## K2CuGa3Se6 (potassium copper gallium selenide) [C2/c, #15]
PBEsol results
volume: 25.9 Å³/atom
lab value: volume 26.18 Å³/atom (293 K, diffraction)

## ZnHg5S2Te4 [P3m1, #156], -1% uniaxial strain along [1-100]
PBEsol results
energy relative to the unstrained cell: 0.334 meV/atom
uniaxial stress, positive in tension: -0.370 GPa

## NiRuGa2 intermetallic [P4/mmm, #123]
r2SCAN results
elastic constant (C11): 331 GPa
elastic constant (C12): 108 GPa
elastic constant (C13): 164 GPa
elastic constant (C33): 290 GPa
elastic constant (C44): 111 GPa
elastic constant (C66): 68.8 GPa

## CaFe2NpO6 (calcium iron neptunium oxide) [P1, #1]
r2SCAN+U results
energy above hull: 178 meV/atom
density: 6.31 g/cm³

## Na2LiAlH6 [Fm-3m], electrons
r2SCAN + spin-orbit coupling results
highest power factor over relaxation time (with a coefficient of at least 100 microvolt per K, 300 K): 24 ×10¹⁰ W/(m K² s)

## Sr3As2O8 [R-3m, #166]
r2SCAN+rVV10 results
bulk modulus: 97 GPa

## CaAgBi intermetallic [P63mc, #186]
HSE06 + spin-orbit coupling results
undoped Seebeck coefficient (a, 300 K): -58 μV/K
undoped Seebeck coefficient (a, 600 K): -78 μV/K
undoped Seebeck coefficient (a, 900 K): -91 μV/K
undoped Seebeck coefficient (c, 300 K): -12 μV/K
undoped Seebeck coefficient (c, 600 K): -3 μV/K
undoped Seebeck coefficient (c, 900 K): 1 μV/K

## Al2GeTe [I-42d, #122], conduction-band electrons
HSE06 + spin-orbit coupling results
Seebeck coefficient at 300 K (doping 1e+18 per cm³): -478 μV/K
Seebeck coefficient at 300 K (doping 1e+19 per cm³): -283 μV/K
Seebeck coefficient at 300 K (doping 1e+20 per cm³): -115 μV/K
Seebeck coefficient at 300 K (doping 1e+21 per cm³): -33 μV/K

## MnTa3Se6 (manganese tantalum selenide) [P6322, #182]
r2SCAN+rVV10 results
energy of formation: -0.96 eV/atom

## Sc4Zr3O12 (scandium zirconium oxide) [P1, #1]
r2SCAN results
electrons per atom (filled shells, Sc 3d): 1.2
band centre from the valence band top (filled shells, Sc 3d): -2.44 eV
electrons per atom (filled shells, Zr 4d): 1.7
band centre from the valence band top (filled shells, Zr 4d): -3.06 eV
electrons per atom (filled shells, O 2p): 5.0
band centre from the valence band top (filled shells, O 2p): -1.99 eV

## GaAs (gallium arsenide), As_Ga-As_Ga pair
r2SCAN results
transition level above valence band (+3/+2): -0.14 eV

## Ba3In2(PO4)4 [P21/c], (110) surface
r2SCAN results
remark: may be polar
surface energy: 0.84 J/m2

## Ba2HgO3 [R-3m]
PBEsol results
bulk modulus: 62 GPa

## MgCoSi (magnesium cobalt silicide) [Pnma, #62]
r2SCAN results
states at the Fermi level per eV per atom of its element (Co 3d): 0.92
states at the Fermi level per eV per atom of its element (Si 3p): 0.42

## LiInK2TeSe [I212121, #24], on the lattice of K2NaLiTeSe
r2SCAN results
lowest optical phonon at the zone centre (negative if imaginary): -103.5 cm⁻¹

## GaNbO4 [C2/m], at 300 K
r2SCAN results
median free path (heat carriers): 55 nm
median speed (heat carriers): 3.3 km/s
median lifetime (heat carriers): 12 ps